DFT results

SrPtO3 (Cmcm, no. 63), at 600 K
functional: r2SCAN
median speed (heat carriers along the worst direction): 2.1 km/s
median lifetime (heat carriers along the worst direction): 12 ps

TiNi7Sb2As2 (I4/mmm, no. 139)
functional: r2SCAN
electrons per atom (filled shells, Sb 5p): 3.3
band centre from the Fermi level (filled shells, Sb 5p): -3.80 eV
electrons per atom (filled shells, As 4s): 1.7
band centre from the Fermi level (filled shells, As 4s): -11.61 eV
electrons per atom (filled shells, As 4p): 3.7
band centre from the Fermi level (filled shells, As 4p): -3.96 eV

Li4PdZrO6 (C2, no. 5)
functional: r2SCAN
distance to the next valence band: 0.12 eV

YAu3Zn9 (C2/m, no. 12)
functional: r2SCAN
permittivity at 633 nm (ε1): -13
permittivity at 633 nm (ε2): 13

Mg2FeSbO6 (P21/m)
functional: r²SCAN+U
hole mass (along b): 2.9 m_e
hole mass (along [101]): 16 m_e
hole mass (along [10−1]): 30 m_e

EuPt4In (F-43m, no. 216)
functional: r2SCAN
magnetic moment: 1.11 μB/atom

Ba2Rh3O9 (I23)
functional: HSE06
sizes of the largest moments within atomic spheres (Rh): 0.72 μB
sizes of the largest moments within atomic spheres (O): 0.34 μB

BaAgCrSe3 (P21/m, no. 11)
functional: r2SCAN
mean on site force constant (Ag): 69 N/m
mean on site force constant (Ba): 60 N/m
mean on site force constant (Cr): 120 N/m
mean on site force constant (Se): 94 N/m

amorphous In65Ga23Ge12 oxide
functional: r²SCAN with HSE06's shift
remark: a learned potential made the glass
refractive index at 633 nm: 2.037

KNa2GaO3 (Pnma, no. 62)
functional: r2SCAN
electrons per atom (filled shells, O 2p): 5.2
band centre from the valence band top (filled shells, O 2p): -1.13 eV

Ca2SnC6O6N6 (R-3, no. 148)
functional: r²SCANh
formation energy: -1.06 eV/atom

sudovikovite (platinum diselenide)
functional: r²SCAN+rVV10
elastic constant (C11): 181 GPa
elastic constant (C12): 57.6 GPa
elastic constant (C13): 30.6 GPa
elastic constant (C33): 22.7 GPa
elastic constant (C44): 26.2 GPa
elastic constant (C14): -17.1 GPa
measured: PtSe2 (layered, P-3m1): C33 31.8 GPa (film, low-frequency Raman and coherent phonon spectroscopy)